Ag$_5$Mg$_5$La$_2$ (space group Pmmm, #47) by DFT-r2SCAN -> energy above hull 7 meV/atom, cohesive energy 2.80 eV/atom, states at Fermi level 0.64 per eV per atom, unenhanced Sommerfeld coefficient 18.1 mJ/(mol K²), density 5.75 g/cm³
Al$_7$Mg$_5$O$_{16}$ (space group P2/m, #10) by DFT-r2SCAN -> vibrational entropy (50 K) 6 J/(mol K), vibrational entropy (100 K) 42 J/(mol K), vibrational entropy (200 K) 188 J/(mol K), vibrational entropy (298 K) 350 J/(mol K), vibrational entropy (600 K) 748 J/(mol K), vibrational entropy (1000 K) 1081 J/(mol K)
BeTe (space group F-43m) by DFT-PBEsol -> mean linear thermal expansion coefficient at 300 K 7.255 10⁻⁶/K, mean Grüneisen parameter at 300 K 0.852, heat capacity at constant pressure at 300 K 41.28 J/(mol K), entropy at 298.15 K 52.86 J/(mol K); vs experiment: linear thermal expansion coefficient 7.66 10⁻⁶/K (zinc blende, 300 K)
PtCa$_3$O$_6$ (space group R-3, #148) by DFT-r2SCAN -> energy above hull 63 meV/atom, cohesive energy 5.05 eV/atom, states at Fermi level 0.56 per eV per atom, unenhanced Sommerfeld coefficient 13.2 mJ/(mol K²), density 4.93 g/cm³, formation energy with spin-orbit coupling -2.174 eV/atom
Al$_3$Mn$_4$Ti$_2$C$_3$ (space group C2/c, #15) by DFT-r2SCAN -> energy above hull 120 meV/atom, cohesive energy 5.04 eV/atom, states at Fermi level 0.41 per eV per atom, unenhanced Sommerfeld coefficient 11.5 mJ/(mol K²), density 5.02 g/cm³
In$_2$Se$_5$ (space group Cc, #9) by r2SCAN+rVV10 -> isochoric heat capacity (50 K) 76.3 J/(mol K), isochoric heat capacity (100 K) 127.4 J/(mol K), isochoric heat capacity (200 K) 159.6 J/(mol K), isochoric heat capacity (298 K) 167.3 J/(mol K), isochoric heat capacity (600 K) 172.9 J/(mol K), isochoric heat capacity (1000 K) 173.6 J/(mol K)
AlB2-type niobium diboride (NbB2) (space group P6/mmm, #191) by PBEsol+DMFT -> electronic heat capacity coefficient γ 2.715 mJ/(mol K²); vs experiment: Sommerfeld coefficient 2.22 mJ/(mol K²) (roughly, below 10 K, by relaxation calorimetry, on a polycrystal)
HgAg$_2$SiS$_4$ (space group I-42m, #121) by DFT-r2SCAN -> isochoric heat capacity (50 K) 72.0 J/(mol K), isochoric heat capacity (100 K) 116.0 J/(mol K), isochoric heat capacity (200 K) 161.6 J/(mol K), isochoric heat capacity (298 K) 179.2 J/(mol K), isochoric heat capacity (600 K) 193.6 J/(mol K), isochoric heat capacity (1000 K) 197.6 J/(mol K)
Ru$_6$ScP$_4$ (space group P-6m2, #187) by DFT-r2SCAN -> vibrational entropy (50 K) 16 J/(mol K), vibrational entropy (100 K) 70 J/(mol K), vibrational entropy (200 K) 188 J/(mol K), vibrational entropy (298 K) 279 J/(mol K), vibrational entropy (600 K) 459 J/(mol K), vibrational entropy (1000 K) 596 J/(mol K)
Al$_5$Ba$_5$Si (space group P-6m2, #187) by DFT-r2SCAN -> energy above hull 14 meV/atom, cohesive energy 3.31 eV/atom, states at Fermi level 0.30 per eV per atom, unenhanced Sommerfeld coefficient 7.8 mJ/(mol K²), density 4.09 g/cm³
NiSrSi (space group Pnma, #62) by DFT-r2SCAN -> energy above hull 13 meV/atom, cohesive energy 4.24 eV/atom, states at Fermi level 0.52 per eV per atom, unenhanced Sommerfeld coefficient 3.72 mJ/(mol K²), density 4.39 g/cm³
MgAl2TiO6 (space group P63mc) by PET-MAD, harmonic, on a structure that the potential relaxed and DFT didn't -> ratio of the lowest phonon gap's upper edge to its lower (1 if there is no gap) by a learned potential 1, zero-point energy by a learned potential 81.7 meV per atom, vibrational entropy at 298 K by a learned potential 133 J/(mol K)
Ga$_9$Ni$_4$Sc$_{11}$ (space group Cmmm, #65) by DFT-r2SCAN -> energy above hull 0.0 meV/atom, cohesive energy 4.36 eV/atom, states at Fermi level 0.50 per eV per atom, unenhanced Sommerfeld coefficient 28.3 mJ/(mol K²), density 5.40 g/cm³
CsScMo2O8 (space group P-3m1) by DFT-r2SCAN -> vibrational entropy (50 K) 47 J/(mol K), vibrational entropy (100 K) 114 J/(mol K), vibrational entropy (200 K) 227 J/(mol K), vibrational entropy (298 K) 311 J/(mol K), vibrational entropy (600 K) 487 J/(mol K), vibrational entropy (1000 K) 631 J/(mol K)
La2Pd4CuAs3 (space group P-4m2) by DFT-r2SCAN -> energy above hull 40 meV/atom, cohesive energy 4.61 eV/atom, states at Fermi level 0.36 per eV per atom, unenhanced Sommerfeld coefficient 8.4 mJ/(mol K²), density 8.59 g/cm³
Pt$_3$In$_7$ crystal by DFT-r2SCAN -> volume change on forming from the elements -6.64 %, heat of formation -517.8 kJ/mol, energy above competing phases 10.2 kJ/mol
AuPdTi (space group I4mm, #107), -3% uniaxial deformation along [110] by PBEsol+DMFT -> electronic heat capacity coefficient γ 4.056 mJ/(mol K²)
Sr3PbNiO6 (space group R-3c) by r2SCAN+U -> isochoric heat capacity (50 K) 44 J/(mol K), isochoric heat capacity (100 K) 114 J/(mol K), isochoric heat capacity (200 K) 199 J/(mol K), isochoric heat capacity (298 K) 234 J/(mol K), isochoric heat capacity (600 K) 263 J/(mol K), isochoric heat capacity (1000 K) 271 J/(mol K)
SrSiTeO$_6$ (space group P312, #149) by DFT-r2SCAN -> vibrational entropy (50 K) 9.0 J/(mol K), vibrational entropy (100 K) 34.2 J/(mol K), vibrational entropy (200 K) 90.9 J/(mol K), vibrational entropy (298 K) 144.9 J/(mol K), vibrational entropy (600 K) 270.9 J/(mol K), vibrational entropy (1000 K) 378.0 J/(mol K)
Ge3NbO8 (space group Cmmm) by PBEsol+DMFT -> electronic heat capacity coefficient γ 6.42 mJ/(mol K²)
MgBaGe (space group P4/nmm, #129) by DFT-r2SCAN -> specific heat at 300 K 0.312 J/(g K), electrons part of heat capacity 0.3 J/(mol K)
NiTa (space group Pm-3m, #221), cell parameters taken from TaCu by PBEsol+DMFT -> electronic heat capacity coefficient γ 7.916 mJ/(mol K²)
tetragonal GeP (space group I4mm) by DFT-PBEsol -> lowest optical phonon at the zone centre (negative if imaginary) 221.2 cm⁻¹, mean linear thermal expansion coefficient at 300 K 10.92 10⁻⁶/K, thermal expansion coefficient across the c axis at 300 K 14.14 10⁻⁶/K, thermal expansion coefficient along the c axis at 300 K 4.485 10⁻⁶/K, mean Grüneisen parameter at 300 K 1.289, heat capacity at constant pressure at 300 K 46.58 J/(mol K); vs experiment: GeP (C2/m): heat capacity 44.36 J/(mol K) (298.15 K, low-temperature calorimetry)
NiScGe (space group Pnma, #62) by r2SCAN, harmonic, at constant volume -> harmonic heat capacity at 298 K by r2SCAN 69.6 J/(mol K)
Ga$_2$Cu$_3$Pt$_3$ (space group Pmmm, #47) by DFT-r2SCAN -> energy above hull 26 meV/atom, cohesive energy 4.72 eV/atom, states at Fermi level 0.23 per eV per atom, unenhanced Sommerfeld coefficient 4.32 mJ/(mol K²), density 13.98 g/cm³, formation energy with spin-orbit coupling -0.404 eV/atom
SnRhZr$_6$ (space group Pm-3, #200) by DFT-r2SCAN -> energy above hull 76 meV/atom, cohesive energy 5.72 eV/atom, states at Fermi level 1.20 per eV per atom, unenhanced Sommerfeld coefficient 22.56 mJ/(mol K²), density 7.58 g/cm³, formation energy with spin-orbit coupling -0.361 eV/atom
amorphous Fe$_{84}$Sn$_{16}$ by DFT-r2SCAN (remark: a learned potential made the glass; some cells are partly ordered) -> vibrational entropy at 300 K 3.88 k_B per atom, zero-point energy 33.2 meV/atom
AlOs (space group Pm-3m, #221) by a learned potential, quasi-harmonic to first order, at constant pressure, on a structure that the potential relaxed and DFT didn't -> heat capacity at constant pressure at 300 K by a learned potential 45.0 J/(mol K)
Ir$_7$CoZn$_4$ (space group C2, #5) by PBEsol+DMFT -> electronic heat capacity coefficient γ 49.10 mJ/(mol K²)
La8Co3 (space group R-3) by DFT-r2SCAN -> energy above hull 94 meV/atom, cohesive energy 4.11 eV/atom, states at Fermi level 0.91 per eV per atom, unenhanced Sommerfeld coefficient 23.5 mJ/(mol K²), density 6.35 g/cm³
Al$_5$Ba (space group P6/mmm, #191) by DFT-r2SCAN -> energy above hull 76 meV/atom, cohesive energy 3.49 eV/atom, states at Fermi level 0.40 per eV per atom, unenhanced Sommerfeld coefficient 5.64 mJ/(mol K²), density 3.46 g/cm³
amorphous Ge23Sb11Se42S24 by r2SCAN+rVV10 (remark: a learned potential made the glass) -> vibrational entropy at 300 K 4.56 k_B per atom, zero-point energy 31.7 meV/atom